Simulation summary

Formula; Space group; Case; Theory; Remark; Result; experiment
LaYAgCu intermetallic; P4mm; -; r2SCAN; doubtful; average band velocity magnitude at EF 4.214 10⁵ m/s; -
rubidium vanadium fluoride (Rb3VF6); C2/m; -; r2SCAN+U shifted to the HSE06 gap; -; "n(0) 1.45; electronic part of the relative permittivity (εel) 2.10; RI at 589 nm 1.46; optical birefringence (λ → ∞) 0.003; Δn at 589 nm 0.003; Abbe number (νd) 86"; -
L10 ZnPd; P4/mmm; -; r2SCAN; -; average volume per atom 13.9 A^3/atom; volume = 14.06 Å³/atom (diffraction)
Mo2Rh3Pt3 intermetallic; Pm; -; r2SCAN; metallic, and in good metals electrons carry most of the heat; "Pugh's ratio B/G 2.85; longitudinal speed of sound 5.25 km s⁻¹; shear sound velocity 2.57 km s⁻¹; mean sound speed 2.89 km s⁻¹; θ_Debye 351 K; minimum lattice thermal conductivity κ_min 0.97 W/(m·K)"; -
GaInGe2Te; C222_1; (170) facet; r2SCAN+rVV10; -; surface energy γ 0.76 J/m^2; -
RaAl2O(BO3)2; R32; -; r2SCAN; -; valence-band hole effective mass within the ab plane 1.6 m0; -
Pm2O3; P-3m1; electrons; r2SCAN + spin-orbit coupling; -; "thermopower S with 1e+18 carriers/cm³ at room temperature -520 μV/K; thermopower S with 1e+19 carriers/cm³ at room temperature -324 μV/K; thermopower S with 1e+20 carriers/cm³ at room temperature -144 μV/K; thermopower S with 1e+21 carriers/cm³ at room temperature -43 μV/K"; -
RbNiScF6; Imma; -; r2SCAN+U; -; "formation energy relative to the convex hull 30 meV per atom; ρ 3.44 g/cm³"; -